Simulation summary

compound; symmetry; functional; remark; ΔHf [eV/atom]; measured
CdSe₃Sn₂; I4/mmm, tetragonal; vdW-DF2; doubtful: it includes the strain energy of another functional's geometry; -0.4; -
B₄Co₃Ir₃Sc₂; Cmmm, orthorhombic; AM05; -; -0.6; -
AgTe₂Y; P3m1, trigonal; r2SCAN+rVV10; -; -1.1; -
KAgSbBr5; C2/c; r2SCAN+rVV10; -; -0.9; -
KCu2NbS4; Ama2; r2SCANh; -; -1.0; -
ordered Mg₀.₅Zn₀.₅CuO₂; Pmm2, orthorhombic; HSE06 hybrid DFT; doubtful: it includes the strain energy of another functional's geometry; -1.1; -
Ba2GdInTe5; Cmc21; PBE+D3; -; -1.3; -
Au₅Sn₂Sr₂; C2/m, monoclinic; r2SCAN meta-GGA; -; -0.5; -
IrSc₂; I4/mmm, tetragonal; HSE06 hybrid DFT; -; -0.8; -
Ag₃Au₄; I4/mmm, tetragonal; r2SCAN meta-GGA; -; 0.0; -
Ga2SbP; I-42d; r2SCAN+rVV10; -; -0.3; -
B₂Co₂Y; I4/mmm, tetragonal; DFT-LDA; -; -0.7; -
Ge₂Si₂TiV; F222, orthorhombic; optB88-vdW; -; -0.2; -
Ag₂IrMg₆; P3̄m1, trigonal; HSE06 hybrid DFT; -; -0.2; -
BaCoFeO₈P₂; R3, rhombohedral; r2SCAN meta-GGA; -; -2.4; -
AgO₈Ru₂Sr; C2/m, monoclinic; r2SCAN meta-GGA; -; -1.2; -
Cu3Pt; R-3m; r2SCAN meta-GGA; -; 0.0; Cu3Pt (Pm-3m): formation enthalpy = -43.19 kJ/mol (powder, direct synthesis calorimetry)
As₂CsMnNaO₆; P2₁/c, monoclinic; r2SCAN+U; -; -1.8; -
O₅Pt₃Rh; P4₂/mmc, tetragonal; r2SCAN meta-GGA; -; -0.4; -
Fe₇Ga; I4/mmm, tetragonal; r2SCAN meta-GGA; -; -0.1; -
Ni₃Si₅Ta; Imm2, orthorhombic; DFT-LDA; doubtful: it includes the strain energy of another functional's geometry; -0.4; -
AgAlSnTe₄; I4̄, tetragonal; MACE-MPA-0+D3(BJ) (machine-learned potential); -; -0.2; -
Ge₃N₄Zn₃; P2, monoclinic; r2SCAN meta-GGA; -; -0.2; -
Al₂Fe₉V; P4/mmm, tetragonal; r2SCAN meta-GGA; -; -0.1; -